{"compound": "Mn3Ni12Sn", "space_group": "P4/mmm", "method": "r²SCAN", "magnetisation μ0M [T]": 1.10, "spin polarisation at the Fermi level [%]": -27}
{"compound": "Sr/In2AsP (001)", "method": "r²SCAN", "areal energy density of the interface [J/m^2]": -3.61}
{"compound": "FrMgNiF6", "space_group": "Imma", "method": "r2SCAN+U", "theoretical energy gap [eV]": 1.24}
{"compound": "ordered In0.5Ga0.5P0.75As0.25", "space_group": "No. 38", "system": "neutral Ga vacancy (next to 4 P), supercell size: 32 atoms", "method": "HSE06", "theoretical HOMO-LUMO gap [eV]": 0.000}
{"compound": "ordered Si0.75Ge0.25TeI", "space_group": "No. 1", "system": "under biaxial strain of -2.25% in the (010) plane, other dimensions fixed", "method": "rVV10", "lowest optical phonon frequency at Γ (imaginary shown as negative) [cm-1]": 33.53}
{"compound": "BaGeSe3", "space_group": "Cmce", "method": "r2SCAN+rVV10", "1D u_rms(Ba) at 0 K [Å]": 0.045, "1D u_rms(Ge) at 0 K [Å]": 0.043, "1D u_rms(Se) at 0 K [Å]": 0.048}
{"compound": "KSb2", "space_group": "C2/m", "system": "holes", "method": "r2SCAN + SOC", "remark": "The undoped crystal's own electrons and holes change the coefficient by 10 μV/K or more up to 10¹⁹ per cm³ at 600 K and up to 10²⁰ at 900 K, and the second set's often at heavier doping and lower temperature too. Those values, of which some even have their sign reversed, hang on the gap, and on giving electrons and holes the same relaxation time. r2SCAN usually makes a gap too narrow. HSE06 gives these bands a gap of 0.64 eV", "Seebeck coefficient (1e+18 cm⁻³ doping, 900 K) [μV/K]": -114, "Seebeck coefficient (1e+19 cm⁻³ doping, 900 K) [μV/K]": 94, "Seebeck coefficient (1e+20 cm⁻³ doping, 900 K) [μV/K]": 291, "Seebeck coefficient (1e+21 cm⁻³ doping, 900 K) [μV/K]": 104}
{"compound": "Sr2CuF7 (strontium copper fluoride)", "space_group": "No. 15", "method": "r²SCAN", "net spin moment [Bohr magnetons per atom]": 0.00}
{"compound": "CdIrF6 (cadmium iridium fluoride)", "space_group": "No. 148", "method": "r2SCAN shifted to the HSE06 gap", "long-wavelength refractive index": 1.67, "electronic part of the relative permittivity (εel)": 2.79, "real part of the complex refractive index at 589 nm": 1.83, "birefringence in the long-wavelength limit": 0.037, "birefringence Δn at 589 nm": 0.256, "direct absorption edge (α = 1 μm⁻¹) [eV]": 2.11}
{"compound": "Pd2O3 (palladium oxide)", "space_group": "No. 65", "method": "r²SCAN", "avg. Bader vol. (Pd) [Å3]": 13.0, "avg. Bader vol. (O) [Å3]": 10.2}
{"compound": "ScInTe2 (scandium indium telluride)", "space_group": "No. 164", "system": "1/1 SL", "method": "optPBE-vdW", "theoretical energy gap [eV]": 0.00}
{"compound": "KHf4CN4", "space_group": "No. 166", "method": "r²SCAN", "EFG Vzz (K) [×10²¹ V/m²]": -6.39, "electric field gradient asymmetry η at the potassium nucleus": 0.00, "K quadrupolar coupling magnitude [MHz]": 9.32, "maximum potassium nuclear quadrupole resonance (NQR) frequency [MHz]": 4.66, "EFG Vzz (C) [×10²¹ V/m²]": 0.17, "electric field gradient asymmetry η at the carbon nucleus": 0.00}
{"compound": "Se2F", "space_group": "No. 1", "method": "r2SCAN+rVV10 and r2SCAN", "Fröhlich α (electrons)": 1.55, "stabilisation energy of the electron polaron [meV]": 36, "electron polaron mass [m0]": 0.84, "hole Fröhlich coupling constant": 1.30, "E_bind of the hole polaron [meV]": 31, "h⁺ polaron eff. mass [m0]": 0.49}
{"compound": "HgOS", "space_group": "I-4", "method": "r2SCAN+rVV10", "net spin moment [Bohr magnetons per atom]": 0.00}
{"compound": "ordered Mg0.25Hg0.25Cd0.5Se", "space_group": "No. 121", "method": "r²SCAN", "remark": "signs depend on the cell's orientation", "second-harmonic generation coefficient d14 [pm/V]": 38.3}
{"compound": "La2YSb2 (lanthanum yttrium antimonide)", "space_group": "No. 127", "method": "r2SCAN+rVV10", "shear modulus of elasticity [GPa]": 32.6, "elastic modulus [GPa]": 83.0, "Poisson's ratio": 0.27, "ρ [g/cc]": 6.44, "bulk modulus B [GPa]": 61.1, "universal elastic anisotropy (AU)": 0.50}
{"compound": "Sn2HfS4Se2", "space_group": "C2/m", "method": "SG4", "remark": "doubtful: the gap is so narrow that the bands may be inverted", "hole eff. mass (directional harmonic avg.) [m0]": 0.330}
{"compound": "ZrMoWO8 (zirconium molybdenum tungsten oxide)", "space_group": "No. 8", "system": "+1.5% strain applied along the [010] axis", "method": "SevenNet-0 (machine-learned potential)", "volume [Å3/atom]": 18.1}
{"compound": "ordered Mg0.2Cd0.8Sb0.3As1.7", "space_group": "No. 5", "system": "(20-3) surface", "method": "r2SCAN+rVV10", "remark": "perhaps lowered by a distortion", "surface energy [J/m^2]": 0.70}
{"compound": "SO2", "space_group": "No. 19", "method": "HSE06+D3", "remark": "without LO-TO splitting", "highest phonon wavenumber at q = 0 (without LO–TO splitting) [cm-1]": 1365, "experiment": "SO2 (Aea2): highest zone-centre phonon = 1322 cm⁻¹ (infrared absorption)"}
{"compound": "MoRh", "space_group": "P-6m2", "method": "PBEsol", "theoretical energy gap [eV]": 0.00, "experiment": "MoRh (phase not stated): band gap = 0 eV (a metal, no gap)"}
{"compound": "AuRhTe2", "space_group": "R-3m", "method": "PBEsol", "lowest optical phonon frequency at Γ (imaginary shown as negative) [cm-1]": 52.93}
{"compound": "Sr2BiSbO6", "space_group": "No. 201", "method": "r²SCAN", "pressure coefficient of the band gap dE_g/dP [meV/GPa]": 14.9, "theoretical derivative of the band gap with respect to ln V [eV]": -2.06, "theoretical aV (lowest direct gap) [eV]": -3.14, "bulk modulus B [GPa]": 138}
{"compound": "intermetallic DyNiBi", "space_group": "No. 216", "system": "at T = 600 K", "method": "r²SCAN", "median free path ℓ of the phonons that carry heat [nm]": 15, "v_median of heat-carrying phonons [km/s]": 2.0, "median heat-carrier lifetime [ps]": 7.2}